Computed values

kesterite ZnAg2GeS4 by r2SCAN, at 300 K with vibrations => equilibrium volume at room temperature (r2SCAN + phonons) 21.66 A^3/atom
AlIn3N4 (space group I-42m) by r2SCAN+rVV10, at 300 K with vibrations => equilibrium volume at room temperature (r2SCAN + phonons) 14.11 A^3/atom
AlCr2C MAX phase (space group P6_3/mmc) by r2SCAN, at 300 K with vibrations => equilibrium volume at room temperature (r2SCAN + phonons) 11.42 A^3/atom
AlB2-type YB2 by r2SCAN, at 300 K with vibrations => equilibrium volume at room temperature (r2SCAN + phonons) 12.28 A^3/atom [experiment: volume 11.98 Å³/atom (diffraction)]